1. Gd3FeO6 [Cmc2_1]: r²SCAN+rVV10 calculated bandgap energy 2.6 eV
2. pyrite-type OsS2, at the r2SCAN geometry: LC-ωPBE calculated bandgap energy 5.2 eV; vs experiment: optical gap 2.0 eV (pyrite, polycrystal)
3. FeRuIr4 [Pmmm]: HSE06 calculated bandgap energy 0.0 eV
4. Mg4WTe3O16 [C2], -1% biaxial strain in the (001) plane: HSE06 calculated bandgap energy 4.3 eV
5. NaInGa4Se8 [P-42m], in the unit cell of CuInGa4Se8: HSE06 calculated bandgap energy 1.7 eV
6. ordered Ca3Mg0.5Cd1.5In [I4mm]: HSE03 calculated bandgap energy 0.0 eV
7. ZrSnSe4 [P2/m], in the unit cell of ZrTiSe4: vdW-DF calculated bandgap energy 0.0 eV
8. KZnCl3 [Pm-3m]: r2SCAN calculated bandgap energy 2.3 eV
9. AuGa [P63/mmc]: HSE06 calculated bandgap energy 0.0 eV; vs experiment: AuGa (B31, Pnma): band gap 0 eV (a metal, no gap)
10. Ca2CdBi2 [Cmc2_1]: HSE03+SOC calculated bandgap energy 0.0 eV
11. tetragonal BaC2 [I4/mmm]: revTPSS calculated bandgap energy 1.7 eV
12. NiAs2S4 [P2_1/c]: an optimally tuned hybrid with spin-orbit coupling calculated bandgap energy 1.7 eV
13. RbCd(CO3)F [P-6c2]: HSE06 calculated bandgap energy 5.0 eV; vs experiment: band gap 5.05 eV (powder, 295 K, UV-vis diffuse reflectance)
14. Ba2CdC3N6 [C2/m]: HSE06 calculated bandgap energy 3.9 eV
15. La2N [P-3m1]: PBEsol calculated bandgap energy 0.0 eV
16. Na2SrZnSb2 [Pmc2_1]: HSE06 calculated bandgap energy 0.6 eV